Laboratory data

[experimental] WS2 (tungstenite, P63/mmc, Z = 2): volume of the conventional unit cell = 106.5 Å³, or 17.75 Å³ per atom
[experimental] Na2Cr2O7 (P-1, 22 atoms per cell, diffraction): volume of the conventional unit cell = 319.3 Å³, or 14.51 Å³ per atom
[experimental] Ca(OH)2 (CdI2 type, P-3m1, Z = 1): volume of the conventional unit cell = 54.91 Å³, or 10.98 Å³ per atom
[experimental] SmH2ClO2 (Pnma, 24 atoms per cell, 296 K, diffraction): volume of the conventional unit cell = 298.1 Å³, or 12.42 Å³ per atom
[experimental] Co3Sn2S2 (R-3m, hexagonal axes, Z = 3, powder XRD): volume of the conventional unit cell = 330 Å³, or 15.72 Å³ per atom
[experimental] TaS2 (1T, P-3m1, Z = 1, X-ray powder diffraction): volume of the conventional unit cell = 57.94 Å³, or 19.31 Å³ per atom
[experimental] Fe2P2O7 (P21/c, 22 atoms per cell, 296 K, diffraction): volume of the conventional unit cell = 228.2 Å³, or 10.37 Å³ per atom
[experimental] V3P (tetragonal, P42/n, Z = 8): volume of the conventional unit cell = 419.7 Å³, or 13.12 Å³ per atom
[experimental] CuCoO2 (R-3m, hexagonal axes, Z = 3, powder): volume of the conventional unit cell = 119 Å³, or 9.92 Å³ per atom
[experimental] K6Si2O7 (P21/c, Z = 2, diffraction): volume of the conventional unit cell = 511.5 Å³, or 17.05 Å³ per atom
[experimental] AsV3 (A15, Pm-3n, Z = 2): volume of the conventional unit cell = 107.2 Å³, or 13.40 Å³ per atom
[experimental] PbSe (Fm-3m, Z = 4, 298 K): volume of the conventional unit cell = 229.7 Å³, or 28.71 Å³ per atom
[experimental] TiCo (cubic, Pm-3m, 2 atoms per cell): volume of the conventional unit cell = 26.68 Å³, or 13.34 Å³ per atom
[experimental] Lu5Ge3 (hexagonal, P63/mcm, 16 atoms per cell): volume of the conventional unit cell = 362.8 Å³, or 22.68 Å³ per atom
[experimental] YCo3B2 (P6/mmm, 6 atoms per cell, polycrystal, X-ray diffraction): volume of the conventional unit cell = 66.06 Å³, or 11.01 Å³ per atom
[experimental] MnSn2 (CuAl2 type, I4/mcm, Z = 4, X-ray diffraction): volume of the conventional unit cell = 241.3 Å³, or 20.11 Å³ per atom